Computed values

Compound; Space group; Theory; Result; lab value
Y4Mo4O11; Pbam; r²SCAN+U; c-axis hole effective mass 1.8 m₀; -
K3YSc2Se6; C2/m; r²SCAN+rVV10; "hole mass along the a-axis 0.46 m₀; hole effective mass along b 0.46 m₀; hole effective mass perpendicular to the ab plane 3.4 m₀"; -
Sr3CoTaO7; Aea2; r²SCAN+U; "hole effective mass along b 0.62 m₀; hole mass along the a-axis 0.63 m₀"; -
Na2InCrS4; P2/m; r²SCAN; "hole effective mass along b 0.43 m₀; hole mass along the a-axis 4.1 m₀"; -
In3HfF7; Cm; r²SCAN; "c-axis hole effective mass 0.62 m₀; hole effective mass along b 1.7 m₀; effective mass of holes normal to the (100) plane 15 m₀"; -
C7H5KOS; C2/c; r²SCAN+rVV10; c-axis hole effective mass 7.2 m₀; -
C16H10N2OS; P-1; r²SCAN+rVV10; "effective mass of holes at 6° to the b-axis 6.9 m₀; m_h at 7° to the (001) plane normal 21 m₀; hole effective mass at 5° from the normal to the bc plane 34 m₀"; -
Dy(SeO3)Cl; Pnma; r²SCAN; "hole mass along the a-axis 2.7 m₀; c-axis hole effective mass 4.2 m₀; hole effective mass along b 8.3 m₀"; -
C15H13ClO5; P-1; r²SCAN+rVV10; hole effective mass at 19° from [10−1] 15 m₀; -
RbCaPS4; P2_1/m; r²SCAN+rVV10; "hole effective mass along b 0.61 m₀; hole mass along the a-axis 6.7 m₀; hole effective mass perpendicular to the ab plane 10 m₀"; -
KLiY2Se4; Cmcm; r²SCAN+rVV10; "c-axis hole effective mass 0.51 m₀; hole mass along the a-axis 1.8 m₀; hole effective mass along b 1.9 m₀"; -
3R-GaSe; -; r²SCAN+rVV10; "m_h* (ab plane) 1.6 m₀; c-axis hole effective mass 0.15 m₀"; "GaSe (epsilon (AB stacking), P-6m2): hole mass 1.1 m_e (in the basal plane, 85 K, ARPES); GaSe (phase not stated): hole mass 0.07 m_e (single crystal, along c, 77 K, near valence band edge, from WKB analysis of decay constant in the gap, tunnelling J-V analysis)"
Ni2MnF6; P-31m; r²SCAN+U; "m_h* (ab plane) 9.2 m₀; c-axis hole effective mass 3.9 m₀"; -
BiSbOS2; P4/nmm; r²SCAN+rVV10; "m_h* (ab plane) 0.043 m₀; c-axis hole effective mass 4.7 m₀"; -
LiLaGeO4; Pbcn; r²SCAN; "hole mass along the a-axis 3.2 m₀; c-axis hole effective mass 3.4 m₀; hole effective mass along b 16 m₀"; -
HAs2PO6; P2_1/c; r²SCAN+rVV10; "hole eff. mass (4° from c) 1.2 m₀; hole effective mass along b 2.0 m₀; hole effective mass at 4° from the normal to the bc plane 3.9 m₀"; -
AlSiP; R3m; r²SCAN; "m_h* (ab plane) 0.42 m₀; c-axis hole effective mass 1.8 m₀"; -
Sr5ZrTi4O15; P4/mmm; r²SCAN; "m_h* (ab plane) 2.1 m₀; c-axis hole effective mass 4.3 m₀"; -
K3Ho3US8; R-3m; r²SCAN+rVV10; m_h* (ab plane) 15 m₀; -
NaLiB2N2H10; P-1; r²SCAN; "hole effective mass at 10 degrees from the crystallographic a direction 1.9 m₀; hole effective mass at 5° from [111] 5.5 m₀; hole effective mass at 19° from [01−1] 17 m₀"; -
CuRe2O8; P-1; r²SCAN+rVV10; "effective mass of holes at 12° to the b-axis 2.4 m₀; hole effective mass at 24 degrees from the crystallographic a direction 13 m₀; m_h at 19° to the (001) plane normal 23 m₀"; -
BiMoO4Br; C2/m; r²SCAN; c-axis hole effective mass 0.60 m₀; -
CaCl2·2H2O; Pbcn; r²SCAN+rVV10; "hole effective mass along b 1.3 m₀; hole mass along the a-axis 19 m₀"; -
Ga3O3N; Pm; r²SCAN; "hole effective mass along b 2.2 m₀; hole eff. mass (6° from c) 18 m₀"; -